Simulation summary

Ni₂CoTeO₆ (R3)
functional: r2SCAN+U
hole eff. mass (ab plane): 4.4 m_e
c-axis hole effective mass: 43 m_e

CsRe(H₃PO₄)(HPO₄)₂ (P1̄)
functional: DFT-r2SCAN
bulk modulus K: 22 GPa

Cs₂GeI₄ (I4/mmm), neutral germanium vacancy
functional: r2SCAN+rVV10
vacancy-induced Δμ_tot: 0.00 Bohr magnetons

SrInGeH (P3m1)
functional: DFT-r2SCAN
net magnetization: 0.00 Bohr magnetons per atom

MgScSn6 (P4/mmm)
functional: SOGGA11
formation energy from the elements: -0.35 eV atom⁻¹

bcc V
functional: DFT-PBEsol
electronic DOS in a window of about ±0.2 eV centered on the Fermi energy: 1.736 states/eV per atom
mean magnitude of the group velocity on the Fermi surface: 4.068 10⁵ m/s
direction-averaged Drude plasma frequency: 8.424 eV
direction-averaged ρλ: 3.379 10⁻¹⁶ Ω m²
lab value: plasma energy = 5.16 eV (Drude fit by eye to infrared optical constants)

Cu4Zn5 (I4/mmm)
functional: DFT-r2SCAN
3d orbital population per Cu atom (occupied states): 9.8
barycentre of the filled part of the Cu 3d band referenced to the Fermi energy: -3.35 eV
3d orbital population per Zn atom (occupied states): 10
barycentre of the filled part of the Zn 3d band referenced to the Fermi energy: -7.94 eV

Cr₄ZnGeN₂ (P6̄m2)
functional: DFT-r2SCAN
EFG tensor eigenvalue Vzz for Zn: -7.32 ×10²¹ V/m²
EFG asymmetry parameter η at the Zn site: 0.35
absolute value of the nuclear quadrupole coupling constant of zinc: 21.6 MHz
highest zero-field quadrupole resonance frequency of the Zn nuclei: 6.33 MHz
EFG tensor eigenvalue Vzz for Ge: -16.1 ×10²¹ V/m²
EFG asymmetry parameter η at the Ge site: 0.23

LiTa2H6 (C2/m)
functional: DFT-r2SCAN
shortest Ta–H distance: 1.83 Å
shortest Li–H distance: 1.99 Å

SnCdSSe (P2/m)
functional: DFT-r2SCAN
threshold energy for strong absorption (10 per micrometer): 1.496 eV
refractive index at 589 nm: 4.017
extinction coefficient at 193 nm: 1.837

La2Au2Si3 (Cmcm)
functional: DFT-r2SCAN
CIELAB lightness: 77
color coordinate a*: 1
colour coordinate b*: 0.00
CIELAB chroma: 1

NiFe₂GaTe₂ (P6₃/mmc), double counting: fixed, bands: r2scan, kelvin: 600, wavelength: 5000
functional: r2SCAN+DMFT at 600 K with no U on the anions and a fixed double counting
computed paramagnetic-state gap in the dynamical mean-field theory calculation of optical properties: 0.0 eV
5000 nm optical reflectivity within DMFT: 77 %
α_DMFT(λ = 5000 nm): 21.1 per μm
conductivity spectral weight from 0 to 0.5 eV in DMFT, normalised to its band-theory value: 68 %
solar-weighted absorptance of a smooth, flat surface from dynamical mean-field theory: 53 %
DMFT luminous transmittance of a 10 nm thick metallic film: 38 %

Mg₇Pd₂Ga₂ (C2/m)
functional: DFT-r2SCAN
interband ε2 at 0.5 eV: 81
interband ε2 at 0.75 eV: 59
interband ε2 at 1 eV: 43
interband ε2 at 1.25 eV: 37
interband ε2 at 1.5 eV: 37
interband ε2 at 2 eV: 23

CaY₄Si₃O₁₃ (P6₃)
functional: DFT-r2SCAN
rms thermal displacement of O atoms parallel to c at 298 K: 0.092 Å
root mean square atomic displacement (O, ⊥ c, 298 K): 0.094 Å

MgAl₂O₄ spinel (Fd3̄m)
functional: revTPSS
elastic stiffness constant C33: 265 GPa
elastic stiffness constant C44: 143 GPa
elastic stiffness constant C66: 143 GPa
lab value: C44 = 157.58 GPa (spinel, single crystal, 298 K)

TlNdS₂ (R3̄m), nitrogen at the sulfur position
functional: r2SCAN+rVV10 with HSE06 band edges
remark: 4f levels left out
(0/-1) thermodynamic transition level above the valence band edge: 0.01 eV
(0/-1) thermodynamic transition level below the conduction band edge: 2.15 eV